DFT results

Cu$_{2}$Sc (I4/mmm, #139) | PET-MAD-S 1.6 (machine-learned potential) | formation enthalpy: -0.25 eV atom⁻¹
B2 AlRh (Pm$\bar{3}$m, #221), at 1.5 GPa | PET-OMAD-S (machine-learned potential) | mean atomic volume: 13.0 Å³ per atom
LuTc4P2 (Cmmm) | GGA-PBEsol | ρ(300 K): 24.5 micro-ohm cm
LaMn$_{2}$Ni$_{3}$ (P6/mmm, #191) | r²SCAN | mean atomic volume: 15.6 Å³ per atom
CrF$_{2}$ (P2$_{1}$/c, #14) | r2SCAN+U fit to orders | spin-wave bandwidth from exchange constants fitted to magnetic orderings: 12 meV | Weiss temperature θ from a fit to spin-configuration energies: 47 K | spin-wave stiffness constant from a fit to the energies of magnetic configurations: 11 meV Å²
fcc Ag, at 1.5 GPa | AM05 (remark: doubtful) | density of states within about 0.2 eV of the Fermi energy: 0.261 states/eV per atom
NiAs-type PtSn, at 2 GPa | GGA-PBEsol | mean atomic volume: 19.8 Å³ per atom [measured: PtSn (P63/mmc) at ambient pressure: volume = 19.91 Å³/atom (diffraction)]
Br$_{6}$Cs$_{2}$S (Fm$\bar{3}$m, #225) | DD-RSH-CAM with spin-orbit coupling | calculated band gap E$_{g}$: 2.95 eV
KVTeO6 (P3) | r2SCAN+rVV10 | mass density: 3.97 g/cc | atomisation energy per atom: 4.68 eV atom⁻¹
ordered Rb$_{0.5}$Na$_{0.5}$TaO$_{3}$ (Amm2, #38) | r²SCAN | mass density: 7.39 g/cc | ΔE vs. competing phases: 23 meV/atom | atomisation energy per atom: 6.33 eV atom⁻¹
O3-NaScO2 (R-3m), +1% biaxial strain in the (0001) plane | r²SCAN (remark: doubtful) | m$_{h}$* (harmonic average over directions): 1.032 m_0
alpha′-Ag3In (Pm-3m), at 7.5 GPa | r2SCAN+D3(BJ) (remark: doubtful) | density of states within about 0.2 eV of the Fermi energy: 0.263 states/eV per atom